Computed values

r²SCAN+D3 predicts that BeN2H4 (Ibam, orthorhombic) has a volume of 7 Å³ per atom.
GFN1-xTB (tight binding) predicts that BN (F-43m, cubic) (at 4 GPa) has a volume of 6 Å³ per atom. In the lab, BN (F-43m) at ambient pressure shows a volume of 5.91 Å³/atom (diffraction).
vdW-DF-C09 predicts that SiGeO4 (Cmmm, orthorhombic) has a volume of 9 Å³ per atom.
PET-MAD-S 1.6 (machine-learned potential) gives Ni3Si (Pm-3m) (+0.8% uniaxial strain along [111]) a volume of 10 Å³ per atom.
r²SCAN gives intermetallic YRh4In4 (R-3m, rhombohedral) a volume of 19 Å³ per atom.
PBEsol gives rock-salt SrTe a volume of 36 Å³ per atom.
HSE06+D3 gives AuRbCO3 (Pmma, orthorhombic) a volume of 16 Å³ per atom.
PBEsol gives hexagonal close-packed Zn a volume of 14 Å³ per atom. In experiments on it, the volume is 15.21 Å³/atom (diffraction).
PBE predicts that Mo2BC (Cmcm) has a volume of 10 Å³ per atom.
GFN1-xTB (tight binding) gives GaAl2P3 (gallium aluminum phosphide) (I-4m2, tetragonal) (+0.8% uniaxial strain along [001]) a volume of 22 Å³ per atom.
r²SCAN+rVV10 gives BaCN2 (Immm) a volume of 19 Å³ per atom.
r²SCAN gives rock-salt YO a volume of 14 Å³ per atom.